## HgVSbCl6 (#149)
r2SCAN+U+rVV10 results
magnetisation: 0.078 T

## ThPu2N4 (Cmcm)
r²SCAN results
magnetisation: 0.87 T
spin polarisation at Fermi level: 100 %

## rubidium plutonium vanadium oxide (Rb2Pu3VO12) (#12)
r2SCAN+U results
magnetisation: 0.26 T

## Fe3Cr2Sb(PO4)6 (#1)
r2SCAN+U results
magnetisation: 0.13 T

## CeAg2SnBr8 (P2/m)
r2SCAN+rVV10 results
magnetisation: 0.024 T
spin polarisation at Fermi level: 61 %

## KPu(PO4)2 (#12)
r2SCAN+U results
magnetisation: 0.18 T

## strontium magnesium cobalt oxide (Sr3MgCoO6) (#15)
r2SCAN+U results
magnetisation: 0.083 T

## copper neptunium chloride (CuNpCl6) (#12)
r2SCAN+rVV10 results
magnetisation: 0.11 T

## barium copper osmium oxide (Ba2CuOsO6) (#139)
r²SCAN results
magnetisation: 0.22 T
spin polarisation at Fermi level: 71 %

## intermetallic V2Fe2Co (#63)
r²SCAN results
magnetisation: 0.85 T
spin polarisation at Fermi level: 32 %

## lanthanum magnesium gallium germanide (LaMg2GaGe) (#107)
r²SCAN results
magnetisation: 0.037 T
spin polarisation at Fermi level: 5 %

## La4ScZn (P4/mmm)
r²SCAN results
magnetisation: 0.010 T
spin polarisation at Fermi level: -1 %

## Y2Co5Ni5 (Pmmm)
r²SCAN results
magnetisation: 0.72 T
spin polarisation at Fermi level: -63 %

## bonattite (CuSO4·3H2O)
r²SCAN results
magnetisation: 0.088 T

## intermetallic VMnRuAl (#216)
r²SCAN results
magnetisation: 0.23 T
spin polarisation at Fermi level: -92 %

## gadolinium iron chloride (GdFeCl) (#164)
r2SCAN+rVV10 results
magnetisation: 1.03 T
spin polarisation at Fermi level: 61 %

## potassium copper manganese telluride (KCuMnTe3) (#11)
r2SCAN+rVV10 results
magnetisation: 0.23 T
spin polarisation at Fermi level: 66 %

## KIrV2O8 (C2/m)
r²SCAN results
magnetisation: 0.12 T
spin polarisation at Fermi level: -100 %

## cesium silver iridium chloride (CsAg2IrCl8) (#2)
r2SCAN+rVV10 results
magnetisation: 0.073 T
spin polarisation at Fermi level: -85 %

## potassium barium plutonium oxide (K3BaPu2O9) (#8)
r²SCAN results
magnetisation: 0.046 T

## MgFe3(P2O7)2 (#14)
r2SCAN+U results
magnetisation: 0.19 T

## Ni2In-type MnPtGa
r²SCAN results
magnetisation: 1.05 T
spin polarisation at Fermi level: 1 %
measured: saturation moment per atom 1.1 μB (single crystal, 2 K, SQUID-VSM magnetometry)

## intermetallic Ba3Sr2Ca7 (#10)
r²SCAN results
magnetisation: 0.019 T
spin polarisation at Fermi level: 15 %

## BaCuMnSe3 (Cmcm)
r²SCAN results
magnetisation: 0.33 T
spin polarisation at Fermi level: 89 %

## copper(II) selenate (CuSeO4) (#20)
r2SCAN+U results
magnetisation: 0.14 T

## rubidium yttrium neptunium telluride (Rb3Y2NpTe6) (#12)
r2SCAN+rVV10 results
magnetisation: 0.10 T

## Y6FeSe2 (P-62m)
r²SCAN results
magnetisation: 0.050 T
spin polarisation at Fermi level: -20 %

## Sr6As2PTe (#14)
r2SCAN+rVV10 results
magnetisation: 0.031 T
spin polarisation at Fermi level: 83 %

## manganese fluoride (Mn3F8) (#9)
r2SCAN+U+rVV10 results
magnetisation: 1.05 T

## Rb3TiBr6 (P21/c)
r2SCAN+U+rVV10 results
magnetisation: 0.033 T

## IrSe2Br12 (#12)
r2SCAN+rVV10 results
magnetisation: 0.026 T

## cesium calcium plutonium bromide (Cs2CaPuBr6) (#225)
r2SCAN+U results
magnetisation: 0.18 T